Calculations on Co₈N [Fm3̄m, no. 225] (transition: Curie) with r2SCAN linear response, mean field yield a linear-response mean-field estimate of the Curie point of 1932 K.

Calculations on WCoSi₂ [P4/mmm, no. 123] with PBEsol yield a calculated E_gap of 0.0 eV.

Calculations on Cd₂SBr₂ [R3̄m, no. 166] with a calculation of effective masses (r2SCAN on HSE06+D3's structure, without spin-orbit coupling) yield a minimum eigenvalue of the hole effective-mass tensor of 1.10 m0, a highest hole effective mass in any crystal direction of 12.77 m0, an energy separation between the highest and second-highest valence bands at the VBM k-point of 0.00 eV, a minimum energy separation to the next conduction band for states near the CBM of 2.64 eV and a smallest energy separation to the next band among states near the valence band maximum of 0.00 eV.

Calculations on ScHCl2 [P63/mmc] with r2SCAN+rVV10 yield a volume of 17 Å^3/atom.

Calculations on Zn3PICl2 [Pm] with r2SCAN+rVV10 yield a κ-weighted median phonon MFP (r2SCAN, BTE, 300 K) of 26.0 nm, a directionally averaged lattice thermal conductivity κl at 300 K for a monoisotopic composition (Peierls–Boltzmann equation, r2SCAN) of 1.90 W m-1 K-1, a proportion of heat-carrying phonon scattering due to four-phonon interactions in an r2SCAN BTE calculation at 300 K of 17 % and a LTC in the direction of easiest heat flow at 300 K from the phonon Boltzmann equation at the r2SCAN level of 2.21 W m-1 K-1.

With r2SCANh, we obtain for Li2PtO3 [C2/m] a net magnetization of 0.0 μB per atom.

As measured, AgI (P6mm) has a volume of 34.45 Å³/atom (diffraction). With PBEsol, we obtain for NaCl-type silver(I) iodide a volume of 27 Å^3/atom.

With Boltzmann equation in r2SCAN, with Ca's mass set to 169, we obtain for Ca3UO6 [P21/c] (temperature: 300, mass of: Ca, mass: 169.0) an orientation-averaged phonon thermal conductivity at 300 K from the Boltzmann transport equation using r²SCAN and a modified mass for one element of 1.24 W m-1 K-1, a r2SCAN Boltzmann-transport lattice thermal conductivity κl along the best-conducting direction at 300 K after mass substitution on one element of 1.32 W m-1 K-1, a r2SCAN BTE phonon thermal conductivity κph in the direction of poorest heat conduction at 300 K, with one element assigned a different mass of 1.15 W m-1 K-1, a κ_lat anisotropy ratio (max/min) at 300 K from the r2SCAN phonon BTE with mass substitution on a single element of 1.15, a r2SCAN BTE isotope-pure κph at T = 300 K, averaged over directions, with one element assigned a different mass of 1.24 W m-1 K-1 and a mean relative phonon linewidth at 300 K (BTE, r2SCAN, one element's mass changed) of 7.2 %.

With r2SCAN+U, we obtain for Li₂MnTiO₄ [C2, no. 5] an E_form of -2.6 eV atom⁻¹.

Calculations on BiCdO2Cl [P21/m] with HSE06 yield a high-frequency dielectric constant of 4.04, a min. optical phonon freq. (Γ point) of 62 cm-1 and a highest optical phonon frequency for q → 0 including the nonanalytic term of 583 cm-1.

Calculations on SiGe:Ga (28% Ge, N_Ga = 10^19.45 cm⁻³, T_growth = 700 °C) with r2SCAN yield a log₁₀ of the valence-band hole concentration in cm⁻³ of 19.45, an acceptor level measured from the valence-band edge of 0.0310 eV and a thermodynamic supersaturation of -0.280 eV.

With GW (G0W0 from PBE), we obtain for ScGaN₂ [R3̄m, no. 166] a calculated E_gap of 2.6 eV.

Experiment gives Nb (Im-3m) a bulk modulus of 173.03 GPa (low-temperature limit). Calculations on bcc niobium metal with PBEsol yield a bulk modulus of 183 GPa.

Calculations on Ca3Mg3Pd2Pt [P-62m] with r2SCAN yield a r2SCAN resistivity of a square wire of width 8 nm at 300 K of 23.4 μΩ-cm.

Calculations on Na₂Fe₂O₅ [P4/nmm, no. 129] with r2SCAN yield a net magnetization of 0.0 μB per atom.

Calculations on LuNiIrB [P3212] with PBE yield a D_calc of 12.69 g/cm3, an energy above the lowest-energy combination of other phases of -13 meV atom⁻¹, a cohesive energy per atom of 6.30 eV atom⁻¹ and a Fermi-level density of states of 0.57 per eV per atom.

With r2SCAN+rVV10, we obtain for Pb₇Br₃Cl₁₁ [Pm, no. 6] an E_form of -1.4 eV atom⁻¹.

With PBEsol, we obtain for PtCu [P6̄m2, no. 187] (cell parameters taken from AlCu) an electrical resistivity at 300 K of 5 μΩ-cm.

Calculations on AuCu₂In [P3m1, no. 156] with rVV10 yield an E_form of 0.1 eV atom⁻¹.

With HSE06, we obtain for NaAgNb₂O₆ [Pmc2₁, no. 26] a calculated direct band gap of 3.47 eV.

With PBEsol, we obtain for rock salt lead(II) selenide [Fm3̄m, no. 225] (-2% uniaxial deformation along [001]) a lowest zone-center optical phonon frequency (negative if imaginary) of 49.63 cm-1.

With r2SCAN, we obtain for LaNi₉Si₂ [I4₁/amd, no. 141] a D_calc of 8.14 g/cm3, an energy above the lowest-energy combination of other phases of -30 meV atom⁻¹, a cohesive energy per atom of 5.03 eV atom⁻¹ and a Fermi-level density of states of 0.54 per eV per atom.

With HSE06@PBE, we obtain for Zn₂SnSiO₆ [R3, no. 146] (biaxially strained by +1% in the (0001) plane) a calculated direct band gap of 3.849 eV.

Calculations on Al₃PS₃ [Pm, no. 6] with r2SCAN yield an E_form of -1.1 eV atom⁻¹.